DFT results

amorphous Ge<sub>31</sub>Si<sub>35</sub>Se<sub>34</sub> / r2SCAN with HSE06's shift (remark: a learned potential made the glass) / refractive index at 1550 nm 3.348
amorphous Ti<sub>75</sub>Al<sub>25</sub> / r²SCAN (remark: a learned potential made the glass; some cells are partly ordered) / density 4.19 g/cm³
Rb<sub>3</sub>Ti<sub>3</sub>O(PO<sub>4</sub>)<sub>3</sub>(P<sub>2</sub>O<sub>7</sub>) (space group #29), geometry optimized with r2SCAN / HSE / calculated band gap 4.34 eV [measured: band gap 3.54 eV (orthorhombic, UV-Vis diffuse reflectance)]
RuSbAs (space group Pmn21), (011) surface, ending in As over As and Ru / r²SCAN / work function 4.64 eV
Y<sub>2</sub>RhB<sub>10</sub> (space group #55), (010) facet, top layer B, then Rh / r²SCAN / work function 4.55 eV
Ba<sub>2</sub>ZnZrSe<sub>5</sub> (space group #36) / HSE / calculated least direct gap 1.40 eV / calculated band gap with spin-orbit coupling 1.20 eV / calculated least direct gap with spin-orbit coupling 1.27 eV
Ti<sub>3</sub>RuTe<sub>6</sub> (space group #148) / r²SCAN / elastic constant (C15) 3.8 GPa
YRhO<sub>3</sub> (space group #62) / r²SCAN / electron density of states mass 6.3 m_e / effective density of conduction states at 300 K 4e+20 per cm³ / distance to the next conduction band 0.00 eV / hole mass 2.5 m_e / hole density of states mass 2.6 m_e / effective density of valence states at 300 K 1e+20 per cm³